Computed values

We ran PBEsol+DMFT on Y2Fe4Si3Ge [Amm2] ((001) biaxial strain, ε = -2.4%) and found that its electronic specific heat coefficient is 32.55 mJ/(mol K²).
When Sc2MoAl3 [R-3m] is calculated with PBEsol+DMFT, the electronic specific heat coefficient is 13.212 mJ/(mol K²).
When Y5Al2Bi2 [Cmce] is calculated with r²SCAN+rVV10, the energy above the hull (EAH) is 0.0 meV per atom, the crystal binding energy relative to isolated atoms is 4.58 eV/atom, the electronic DOS g(E_F) is 0.33 per eV per atom, the bare Sommerfeld coefficient is 7.02 mJ/(mol K²), the crystallographic density D_x is 6.03 g/cm³ and the heat of formation with spin-orbit effects included is -0.755 eV/atom.
We ran DFT (r2SCAN) on MgPt6Zn8 [R-3] and found that its energy above the hull (EAH) is 99 meV per atom, its crystal binding energy relative to isolated atoms is 3.67 eV/atom, its electronic DOS g(E_F) is 0.35 per eV per atom, its bare Sommerfeld coefficient is 12.3 mJ/(mol K²), its crystallographic density D_x is 11.71 g/cm³ and its heat of formation with spin-orbit effects included is -0.474 eV/atom.
We ran DFT (r2SCAN) on ErAgPb [P-62m] and found that its constant-volume heat capacity (Cv, 50 K) is 44.7 J/(mol K), its constant-volume heat capacity (Cv, 100 K) is 64.5 J/(mol K), its constant-volume heat capacity (Cv, 200 K) is 72.0 J/(mol K), its constant-volume heat capacity (Cv, 298 K) is 73.5 J/(mol K), its constant-volume heat capacity (Cv, 600 K) is 74.4 J/(mol K) and its constant-volume heat capacity (Cv, 1000 K) is 74.7 J/(mol K).
We ran DFT (r2SCAN) on Nb9Mn4Ge [I4/mcm] and found that its crystal binding energy relative to isolated atoms is 5.46 eV/atom, its electronic DOS g(E_F) is 0.71 per eV per atom, its bare Sommerfeld coefficient is 23.4 mJ/(mol K²) and its crystallographic density D_x is 8.13 g/cm³.
We ran DFT (r2SCAN) on Ti2Bi3Sb [Fmm2] and found that its energy above the hull (EAH) is 59 meV per atom, its crystal binding energy relative to isolated atoms is 3.34 eV/atom, its electronic DOS g(E_F) is 0.29 per eV per atom, its bare Sommerfeld coefficient is 4.08 mJ/(mol K²), its crystallographic density D_x is 9.85 g/cm³ and its heat of formation with spin-orbit effects included is -0.179 eV/atom.
When BaCoRhGe2 [I-4m2] is calculated with DFT (r2SCAN), the energy above the hull (EAH) is 56 meV per atom, the crystal binding energy relative to isolated atoms is 4.54 eV/atom, the electronic DOS g(E_F) is 0.26 per eV per atom, the bare Sommerfeld coefficient is 3.05 mJ/(mol K²) and the crystallographic density D_x is 7.17 g/cm³.
We ran PBEsol+DMFT on Mg4IrNiIn2 [P-6m2] (lattice fixed to that of Mg4IrPtIn2) and found that its electronic specific heat coefficient is 11.456 mJ/(mol K²).
We ran DFT (r2SCAN) on RbBaPO4 (rubidium barium phosphate) [Pnma] and found that its entropy of lattice vibrations at 50 K is 20.3 J/(mol K), its entropy of lattice vibrations at 100 K is 60.9 J/(mol K), its entropy of lattice vibrations at 200 K is 125.3 J/(mol K), its entropy of lattice vibrations at 298 K is 172.9 J/(mol K), its entropy of lattice vibrations at 600 K is 273.7 J/(mol K) and its entropy of lattice vibrations at 1000 K is 357.0 J/(mol K).
When CsZn4(BO3)3 [P2/c] is calculated with DFT (r2SCAN), the entropy of lattice vibrations at 50 K is 37 J/(mol K), the entropy of lattice vibrations at 100 K is 112 J/(mol K), the entropy of lattice vibrations at 200 K is 243 J/(mol K), the entropy of lattice vibrations at 298 K is 347 J/(mol K), the entropy of lattice vibrations at 600 K is 576 J/(mol K) and the entropy of lattice vibrations at 1000 K is 774 J/(mol K).
When Au6Zn6Ga [P6/mmm] is calculated with DFT (r2SCAN), the energy above the hull (EAH) is 93 meV per atom, the crystal binding energy relative to isolated atoms is 2.61 eV/atom, the electronic DOS g(E_F) is 0.25 per eV per atom, the bare Sommerfeld coefficient is 7.7 mJ/(mol K²), the crystallographic density D_x is 12.84 g/cm³ and the heat of formation with spin-orbit effects included is -0.135 eV/atom.
When BN (boron nitride) [Amm2] is calculated with r²SCAN, quasi-harmonic to first order, at constant pressure, with the electrons' part, if any, the r2SCAN-calculated heat capacity Cp at 300 K is 18.6 J/(mol K). Experiment gives BN (P63/mmc) a heat capacity of 19.7 J/(mol K) (298.15 K, evaluated compilation).
When Y2Mn3Ge5 [Ibam] is calculated with DFT (r2SCAN), the energy above the hull (EAH) is 92 meV per atom, the crystal binding energy relative to isolated atoms is 4.19 eV/atom, the electronic DOS g(E_F) is 0.47 per eV per atom, the bare Sommerfeld coefficient is 11.1 mJ/(mol K²) and the crystallographic density D_x is 6.58 g/cm³.
We ran DFT (r2SCAN) on SrPd4B [P6/mmm] and found that its energy above the hull (EAH) is 7 meV per atom, its crystal binding energy relative to isolated atoms is 4.61 eV/atom, its electronic DOS g(E_F) is 0.30 per eV per atom, its bare Sommerfeld coefficient is 4.20 mJ/(mol K²) and its crystallographic density D_x is 8.71 g/cm³.
When PdNi2Ga [P4/mmm] ((110) biaxial strain, ε = -1.6%) is calculated with PBEsol+DMFT, the electronic specific heat coefficient is 23.668 mJ/(mol K²).